r2SCAN+U run on orthorhombic perovskite CoO3Tb, temperature: 600 K finished: median mean free path (MFP) of heat-conducting phonons = 32 nm, median speed of heat-carrying phonons = 3.2 km s⁻¹, median heat-carrier lifetime = 8.1 ps
r2SCAN+rVV10 run on CsCuHfTe2Se (P21/m) finished: selenium electric field gradient (Vzz) = -4.61 ×10²¹ V/m², η of the EFG at Se = 0.31
DFT-r2SCAN run on BaGaIn2 (Amm2) finished: density of states at the Fermi level = 0.42 per eV per atom
DFT-PBEsol run on NiPd3Zn4As4 (P-43m) finished: average DOS within approximately ±0.4 eV of the Fermi level = 0.322 states/eV per atom, frequency of the highest optical mode at Γ in the computed cell = 234.9 1/cm
SevenNet-0 (machine-learned potential) run on Zn5S4Te (I-4m2) (remark: without LO-TO splitting) finished: highest Γ-point phonon frequency = 281 1/cm
r2SCAN+rVV10 run on C49-type TiSi2(001)/Hf(0001) interface finished: interlayer distance at the interface = 2.01 angstrom
r2SCAN+rVV10 run on As2K2LiTi (Ibam), temperature: 600 K finished: median mean free path (MFP) of heat-conducting phonons = 11 nm, median speed of heat-carrying phonons = 2.3 km s⁻¹, median heat-carrier lifetime = 4.8 ps
r2SCAN + spin-orbit coupling run on CdCsN3O6 (R3), hole carriers finished: absolute Seebeck coefficient S(T = 900 K) at doping level N = 1e+18 cm⁻³ = 800 μV K⁻¹, absolute Seebeck coefficient S(T = 900 K) at doping level N = 1e+19 cm⁻³ = 602 μV K⁻¹, absolute Seebeck coefficient S(T = 900 K) at doping level N = 1e+20 cm⁻³ = 404 μV K⁻¹, absolute Seebeck coefficient S(T = 900 K) at doping level N = 1e+21 cm⁻³ = 204 μV K⁻¹
DFT-r2SCAN run on LaZn3P3 (P63/m) finished: bulk modulus B = 62 GPa
DFT-r2SCAN run on Ca3GaNa3P4 (P6_3mc) (remark: signs depend on the cell's orientation) finished: piezoelectric constant d15 = 2.3 pC/N, piezoelectric constant d31 = 4.3 pC/N, piezoelectric constant d33 = -8.9 pC/N
DFT-r2SCAN run on Ir3O8Ru (Immm), dilute Ge impurity (remark: it replaces Ru) finished: enthalpy of solution at saturation = 0.39 eV, volume difference relative to the pure host = -3.1 Å³ per solute atom
mBJ run on Rb6TeSe5 (P31m) finished: onset of the high-absorption region (α ≥ 10/μm) = 3.596 eV, optical reflectivity at a wavelength of 589 nm = 9.434 %, optical constant n at 589 nm = 1.887, extinction coefficient k at 589 nm = 0.004, optical constant n at 193 nm = 2.379, extinction coefficient k at 193 nm = 0.648
DFT-r2SCAN run on EuRh6Si4 (P-6m2) finished: ρλ along the worst axis = 21.2 ×10⁻¹⁶ Ω m², current spin polarization = -28 %
DFT-r2SCAN run on BaGe6 (Cmcm) finished: ε″ (interband, 3 eV) = 25, ε″ (interband, 5 eV) = 8.4
DFT-r2SCAN run on AgAl4Cu (P4/mmm) finished: min. optical phonon freq. at Γ (imag. as negative) = 131.8 1/cm
r2SCAN with hybrid band edges run on a-Ti0.7Hf0.3O2/InGaAs2 insulator-semiconductor interface (remark: a learned potential made the glass; this method failed its lab check) finished: conduction band offset Ec(Ti0.7Hf0.3O2) − Ec(InGaAs2) = 1.657 eV, valence band offset Ev(InGaAs2) − Ev(Ti0.7Hf0.3O2) = 2.739 eV
DFT-r2SCAN run on Ge5Ti4V2 (Ibam) finished: crystallographic density Dx = 6.58 g cm⁻³, E_compound − E_competing phases = -11 meV atom⁻¹, cohesive energy per atom = 4.96 eV per atom, density of states at the Fermi energy = 0.52 per eV per atom
DFT-r2SCAN run on Mn2FeNiB4 (P-1) finished: maximum on-site magnetic moment = 2.21 μB, spontaneous magnetization = 0.00 T, modulus of the electron spin polarization P(EF) = 0.00 %, FM stabilisation energy against the most favourable competing order = -17.1 meV per magnetic atom
r2SCAN+rVV10 run on CaSc2Se4 (Fd-3m) finished: E_hull = 105 meV atom⁻¹, cohesive energy per atom = 5.04 eV per atom, crystallographic density Dx = 3.90 g cm⁻³
DFT-r2SCAN run on Ir2LaZn2 (P4/mmm) finished: calculated band-gap energy = 0.00 eV
DFT-r2SCAN run on IrLa2S5 (Pbam) finished: C11 = 93.7 GPa, C12 = 56.9 GPa, C13 = 59.4 GPa, C22 = 142 GPa, C23 = 52.2 GPa, C33 = 200 GPa
DFT (LDA) run on K3NbO4 (Imm2) finished: average volume per atom = 20.1 A^3/atom
WC run on ordered CuIn0.5Al0.5Se2 (Ama2) (remark: doubtful: it includes the strain energy of another functional's geometry) finished: E − E(I-42m ordering) = 30.45 meV atom⁻¹
DFT-r2SCAN run on Te8Ti5 (C2/m) finished: crystallographic density Dx = 6.12 g cm⁻³, E_compound − E_competing phases = -9 meV atom⁻¹, cohesive energy per atom = 4.05 eV per atom, density of states at the Fermi energy = 0.36 per eV per atom
DFT-r2SCAN run on Al4BaPd (Pmma) finished: C44 = 32.3 GPa, C55 = 30.1 GPa, C66 = 62.0 GPa
DFT-r2SCAN run on Fe5Ni6Si (Pmmm) finished: crystallographic density Dx = 8.25 g cm⁻³, E_compound − E_competing phases = 31 meV atom⁻¹, cohesive energy per atom = 4.83 eV per atom, density of states at the Fermi energy = 0.57 per eV per atom
r2SCAN+rVV10 and r2SCAN run on InSe (C2/m) finished: vibrational frequency with the highest IR intensity = 119 1/cm, infrared intensity IIR of the strongest IR-active phonon = 188 km/mol, total IR intensity = 378 km/mol, highest polar LO phonon frequency = 211 1/cm
DFT-r2SCAN run on ordered Ba1.5Sr1.5Au2 (Amm2) finished: plasma frequency = 2.20 eV, √⟨v_F²⟩ = 3.04 ×10⁵ m/s, electrical resistivity times electron MFP = 32.4 ×10⁻¹⁶ Ω m², minimum plasma frequency = 1.95 eV, ħω_p (max) = 2.42 eV, electrical resistivity times electron mean free path (ρ·λ) for transport along the best axis = 27.9 ×10⁻¹⁶ Ω m²
DFT-r2SCAN run on Hf3Pt8Ta (Immm) (remark: doubtful: the cell and its end members may not have kept one structure) finished: enthalpy of mixing ΔH_mix from the I4/mmm end members HfPt2 and TaPt2 = -11.30 meV atom⁻¹
DFT-r2SCAN run on O3Pb2 (P2_1/c) finished: average volume per atom = 15.7 A^3/atom [measured: volume = 15.28 Å³/atom (diffraction)]
r2SCAN + spin-orbit coupling run on F6HfZn (Fm-3m), CB electrons finished: absolute Seebeck coefficient S(T = 300 K) at doping level N = 1e+18 cm⁻³ = -425 μV K⁻¹, absolute Seebeck coefficient S(T = 300 K) at doping level N = 1e+19 cm⁻³ = -232 μV K⁻¹, absolute Seebeck coefficient S(T = 300 K) at doping level N = 1e+20 cm⁻³ = -78 μV K⁻¹
r2SCAN+rVV10 run on BiS2 (C2/m) finished: crystallographic density Dx = 6.29 g cm⁻³, E_compound − E_competing phases = 11 meV atom⁻¹, cohesive energy per atom = 3.27 eV per atom